First-principles data

compound, space group, case, method, remark, result, lab value
orthorhombic ZnGa2Sn, No. 63, -, r²SCAN, -, energy above the convex hull 155 meV atom⁻¹; cohesion energy 2.45 eV per atom; total DOS at the Fermi energy 0.31 per eV per atom; unenhanced Sommerfeld coefficient γ 2.92 mJ/(mol K²); density 6.76 g/cm³; E_form (SOC) 0.157 eV per atom, -
hexagonal ZrNbNi6, No. 187, -, r²SCAN, -, energy above the convex hull 13 meV atom⁻¹; cohesion energy 5.35 eV per atom; total DOS at the Fermi energy 0.54 per eV per atom; unenhanced Sommerfeld coefficient γ 10.24 mJ/(mol K²); density 8.98 g/cm³, -
Mg5MnSb4, P3m1, -, r2SCAN+rVV10, -, constant-volume heat capacity at 50 K 90 J/(mol K); constant-volume heat capacity at 100 K 170 J/(mol K); constant-volume heat capacity at 200 K 223 J/(mol K); constant-volume heat capacity at 298 K 237 J/(mol K); constant-volume heat capacity at 600 K 246 J/(mol K); constant-volume heat capacity at 1000 K 248 J/(mol K), -
tetragonal CuZn2SnSe4, No. 121, -, r2SCAN+rVV10, -, energy above the convex hull 106 meV atom⁻¹; cohesion energy 3.22 eV per atom; total DOS at the Fermi energy 0.37 per eV per atom; unenhanced Sommerfeld coefficient γ 7.04 mJ/(mol K²); density 5.41 g/cm³; E_form (SOC) -0.496 eV per atom, -
YAuGeS3, Pnma, -, r²SCAN, -, phonon contribution to the entropy (T = 50 K) 37.2 J/(mol K); phonon contribution to the entropy (T = 100 K) 87.6 J/(mol K); phonon contribution to the entropy (T = 200 K) 165.6 J/(mol K); phonon contribution to the entropy (T = 298 K) 219.0 J/(mol K); phonon contribution to the entropy (T = 600 K) 319.8 J/(mol K); phonon contribution to the entropy (T = 1000 K) 395.4 J/(mol K), -
tetragonal SrMo2Ge2C, No. 123, -, r²SCAN, -, energy above the convex hull 74 meV atom⁻¹; cohesion energy 5.02 eV per atom; total DOS at the Fermi energy 0.43 per eV per atom; unenhanced Sommerfeld coefficient γ 6.06 mJ/(mol K²); density 7.01 g/cm³, -
tetragonal LaAuGa5, No. 123, -, r²SCAN, -, energy above the convex hull 160 meV atom⁻¹; cohesion energy 3.45 eV per atom; total DOS at the Fermi energy 0.38 per eV per atom; unenhanced Sommerfeld coefficient γ 6.30 mJ/(mol K²); density 7.89 g/cm³; E_form (SOC) -0.386 eV per atom, -
cubic Y2PdAg, No. 225, -, r²SCAN, -, energy above the convex hull 31 meV atom⁻¹; cohesion energy 4.39 eV per atom; total DOS at the Fermi energy 0.70 per eV per atom; unenhanced Sommerfeld coefficient γ 6.56 mJ/(mol K²); density 7.22 g/cm³, -
hexagonal BaAgBi, No. 187, -, r2SCAN+rVV10, -, energy above the convex hull 39 meV atom⁻¹; cohesion energy 3.40 eV per atom; total DOS at the Fermi energy 0.03 per eV per atom; unenhanced Sommerfeld coefficient γ 0.18 mJ/(mol K²); density 7.58 g/cm³; E_form (SOC) -0.736 eV per atom, -
cubic Ba2ZnRhO6, No. 225, -, r²SCAN, -, constant-volume heat capacity at 50 K 43 J/(mol K); constant-volume heat capacity at 100 K 106 J/(mol K); constant-volume heat capacity at 200 K 178 J/(mol K); constant-volume heat capacity at 298 K 209 J/(mol K); constant-volume heat capacity at 600 K 238 J/(mol K); constant-volume heat capacity at 1000 K 245 J/(mol K), -
tetragonal LaFe2P2, No. 139, -, r²SCAN, -, constant-volume heat capacity at 50 K 27.5 J/(mol K); constant-volume heat capacity at 100 K 63.5 J/(mol K); constant-volume heat capacity at 200 K 100.0 J/(mol K); constant-volume heat capacity at 298 K 112.0 J/(mol K); constant-volume heat capacity at 600 K 121.5 J/(mol K); constant-volume heat capacity at 1000 K 123.5 J/(mol K), -
3R-MoSeS, R3m, -, r2SCAN+rVV10, -, constant-volume heat capacity at 50 K 10.5 J/(mol K); constant-volume heat capacity at 100 K 31.5 J/(mol K); constant-volume heat capacity at 200 K 56.7 J/(mol K); constant-volume heat capacity at 298 K 65.7 J/(mol K); constant-volume heat capacity at 600 K 72.3 J/(mol K); constant-volume heat capacity at 1000 K 73.8 J/(mol K), -
orthorhombic stannous sulfide (SnS), No. 62, at 1.5 GPa, GGA-PBEsol, -, frequency of the lowest Γ-point optical mode (negative values denote imaginary frequencies) 37.08 cm^-1; average linear thermal expansion coefficient at 300 K 11.49 ppm/°C; mode-averaged Grüneisen parameter at T = 300 K 0.912; isobaric heat capacity Cp at T = 300 K 47.88 J/(mol K); entropy at 298.15 K 76.40 J/(mol K), "SnS (Pnma) at ambient pressure: heat capacity 49.3 J/(mol K) (298 K), standard entropy 77 J/(mol K) (298 K, marked uncertain); SnS (α, Pnma) at ambient pressure: linear thermal expansion coefficient 14.1 10⁻⁶/K (300 K, average over axes)"
Ag5In, Cmmm, -, r²SCAN, -, energy above the convex hull 7 meV atom⁻¹; cohesion energy 2.82 eV per atom; total DOS at the Fermi energy 0.28 per eV per atom; unenhanced Sommerfeld coefficient γ 3.90 mJ/(mol K²); density 10.06 g/cm³, -
cubic dicobalt silicide (Co2Si), No. 225, -, PBEsol+DMFT, -, Sommerfeld parameter γ 16.962 mJ/(mol K²), -
amorphous Ta53La21Si18Ti8 oxide, -, -, r2SCAN+rVV10, a learned potential made the glass, phonon entropy Sph (T = 300 K) 2.43 k_B per atom; zero-point energy 74.1 meV atom⁻¹, -
tetragonal Ni7Al, No. 139, -, PBEsol+DMFT, -, Sommerfeld parameter γ 80.80 mJ/(mol K²), -
Cu11Ga9, C2/m, -, r²SCAN, -, energy above the convex hull 5 meV atom⁻¹; cohesion energy 3.53 eV per atom; total DOS at the Fermi energy 0.23 per eV per atom; unenhanced Sommerfeld coefficient γ 11.0 mJ/(mol K²); density 8.05 g/cm³, -
double perovskite Ba2MgOsO6, -, -, r²SCAN, -, energy above the convex hull 0.0 meV atom⁻¹; cohesion energy 5.56 eV per atom; total DOS at the Fermi energy 0.47 per eV per atom; unenhanced Sommerfeld coefficient γ 11.2 mJ/(mol K²); density 7.38 g/cm³; E_form (SOC) -2.464 eV per atom, -
TiAgIn, Cmcm, -, r²SCAN, -, energy above the convex hull 64 meV atom⁻¹; cohesion energy 3.43 eV per atom; total DOS at the Fermi energy 0.35 per eV per atom; unenhanced Sommerfeld coefficient γ 2.49 mJ/(mol K²); density 8.11 g/cm³, -
CsZn4As3, P4/mmm, -, r²SCAN, -, phonon contribution to the entropy (T = 50 K) 60.0 J/(mol K); phonon contribution to the entropy (T = 100 K) 146.4 J/(mol K); phonon contribution to the entropy (T = 200 K) 264.8 J/(mol K); phonon contribution to the entropy (T = 298 K) 340.0 J/(mol K); phonon contribution to the entropy (T = 600 K) 477.6 J/(mol K); phonon contribution to the entropy (T = 1000 K) 578.4 J/(mol K), -
RuO2, P42/mnm, -, PBEsol+DMFT, -, Sommerfeld parameter γ 14.076 mJ/(mol K²), "Sommerfeld coefficient 5.13 mJ/(mol K²) (from 1.1 to 10 K, from the heat capacity, on a single crystal)"
a-Si36Ge24Te40, -, -, r2SCAN+rVV10, a learned potential made the glass, phonon entropy Sph (T = 300 K) 4.34 k_B per atom; zero-point energy 35.1 meV atom⁻¹, -
orthorhombic TiNbN, No. 59, -, r²SCAN, -, energy above the convex hull 77 meV atom⁻¹; cohesion energy 6.53 eV per atom; total DOS at the Fermi energy 0.49 per eV per atom; unenhanced Sommerfeld coefficient γ 3.48 mJ/(mol K²); density 6.65 g/cm³, -
rhombohedral B13C2, -, -, r²SCAN, -, average atomic volume at 300 K 7.51 A^3/atom; theoretical density at a temperature of 300 K 2.43 g/cm³; B_static 229 GPa; B(0 K) 222 GPa; B(300 K) 221 GPa; constant-pressure heat capacity at 300 K 177 J/(mol K), "bulk modulus 222 GPa (trigonal boron carbide, ordered, single crystal, 293 K, single-crystal XRD in diamond anvil cell); B6.5C (alloy, R-3m): density 2.44 g/cm³ (X-ray)"
TiCuAgF8, P3m1, at 12 GPa, PBEsol+DMFT, -, Sommerfeld parameter γ 31.58 mJ/(mol K²), -
amorphous 95Ga2O3·5In2O3, -, -, r2SCAN+rVV10, a learned potential made the glass, phonon entropy Sph (T = 300 K) 2.29 k_B per atom; zero-point energy 71.0 meV atom⁻¹, -
Ca3Pt8Sb, R3m, -, r²SCAN, -, energy above the convex hull 57 meV atom⁻¹; cohesion energy 5.33 eV per atom; total DOS at the Fermi energy 0.52 per eV per atom; unenhanced Sommerfeld coefficient γ 14.6 mJ/(mol K²); density 13.25 g/cm³; E_form (SOC) -0.775 eV per atom, -
cubic Sc3SnO, No. 221, -, PET-OMAD-S (machine-learned potential), -, frequency of the lowest Γ-point optical mode (negative values denote imaginary frequencies) 156.6 cm^-1; average linear thermal expansion coefficient at 300 K 11.93 ppm/°C; mode-averaged Grüneisen parameter at T = 300 K 1.649; isobaric heat capacity Cp at T = 300 K 113.55 J/(mol K); entropy at 298.15 K 138.75 J/(mol K), -
a-Si0.49B0.37Al0.14O0.732N0.675, -, -, r2SCAN+rVV10, a learned potential made the glass, phonon entropy Sph (T = 300 K) 1.35 k_B per atom; zero-point energy 116 meV atom⁻¹, -
rhombohedral CaZrN2, No. 166, -, PET-OMAD-S (machine-learned potential), -, entropy at 298.15 K 73.40 J/(mol K), -
orthorhombic Hf2ZrSnN, No. 63, -, r²SCAN, -, energy above the convex hull 49 meV atom⁻¹; cohesion energy 6.34 eV per atom; total DOS at the Fermi energy 0.46 per eV per atom; unenhanced Sommerfeld coefficient γ 5.40 mJ/(mol K²); density 10.85 g/cm³; E_form (SOC) -1.050 eV per atom, -